First-principles data

[r2SCAN] Cu3 K3 P2 (R-3m, #166): theoretical density = 3.31 g/cc, formation energy with respect to competing phases = -39 meV atom⁻¹
[r2SCAN] La1 Li1 S2 (P2_1/c, #14): conduction-band effective mass = 0.91 m0
[HSE06] yavapaiite-type BaGeP2O8 (C2/m): lattice constant a = 8.055 Å, lattice constant b = 5.079 Å, cell parameter along the c axis = 7.755 Å, theoretical density = 4.199 g/cc, average nearest-neighbour interatomic distance = 1.658 Å, conventional unit-cell parameter β = 94.42 °
[r2SCAN+rVV10] Al2 Cl8 K1 Li1 (R-3, #148): formation energy relative to the convex hull = 6 meV atom⁻¹, cohesive energy = 3.73 eV atom⁻¹, theoretical density = 2.17 g/cc
[r2SCAN] Ir3 Ni7 (C2/m, #12): elastic constant C46 = 0.4 GPa
[r2SCAN+rVV10] C2H8Mn2N2Se2 (Pbca, #61): formation energy relative to the convex hull = 59 meV atom⁻¹, cohesive energy = 3.91 eV atom⁻¹, theoretical density = 2.86 g/cc
[r2SCAN] Au1 Ir1 Ra6 (R3, #146): average volume per atom = 57.2 A^3/atom
[HSE06] As2 Ca1 Ir2 (P3_221, #154): calculated lowest direct bandgap = 0.69 eV, bandgap calculated with spin–orbit coupling (SOC) = 0.54 eV, calculated minimum vertical band gap in the presence of SOC = 0.54 eV
[r2SCAN+U] Al5 Fe3 O12 (C2/m, #12): pressure derivative of the band gap = 9.0 meV/GPa, calculated hydrostatic deformation potential of the gap (dE_g/dlnV) = -1.76 eV, d ln μ/d ln V of the magnetic moment μ = 0.03, bulk modulus B = 196 GPa
[HSE06+SOC] Al2 As1 Cu1 Se2 (I-4m2, #119), CB electrons: maximum power factor divided by relaxation time at 300 K = 3.9 ×10¹⁰ W/(m K² s), maximum power factor divided by relaxation time at 600 K = 15 ×10¹⁰ W/(m K² s), maximum power factor divided by relaxation time at 900 K = 35 ×10¹⁰ W/(m K² s)
[r2SCAN] (001) Ge1 Nd1 Ti1 surface (P4/nmm, #129) (remark: on (001), next to Nd): energy of dissociatively adsorbed H2 with adjacent fragments, using the r²SCAN functional = -0.52 eV
[r2SCAN with HSE06's shift] a-Al0.69B0.21Li0.05Si0.05O1.475 (remark: a learned potential made the glass): calculated Tauc band gap = 5.981 eV, n (λ = 633 nm) = 1.623
[PET-OMat-S (machine-learned potential)] α-cristobalite SiO2 (P41212), +1% uniaxial strain along [001]: average volume per atom = 15.5 A^3/atom; vs expt.: unstrained SiO2 (P41212): volume 14.35 Å³/atom (diffraction)
[r2SCAN] Ba3 O12 Sr1 Zr4 (Cmcm, #63): average volume per atom = 14.7 A^3/atom
[r2SCAN] Ca2Ir2Sn3 (C2/m): unscreened Drude plasma frequency ħω_p = 3.90 eV, lowest bare plasma energy over all polarisations = 3.37 eV, lowest plasmon excitation energy = 14.15 eV, α_s (opaque sample) = 50 %, daylight transmittance of a 10 nm film = 31 %, spectral width of the hyperbolic regime = 0.00 eV
[r2SCAN with HSE06 band edges] As4 Cd1 Mg1 Si2 (I-4, #82), point defect V_Cd, in the growth regime where the defect forms most readily: formation energy (charge +2, Fermi level at VBM) = 2.49 eV, formation energy (charge +1, Fermi level at VBM) = 2.91 eV, formation energy (charge 0, Fermi level at VBM) = 2.62 eV, formation energy (charge -1, Fermi level at VBM) = 2.73 eV, formation energy (charge -2, Fermi level at VBM) = 3.18 eV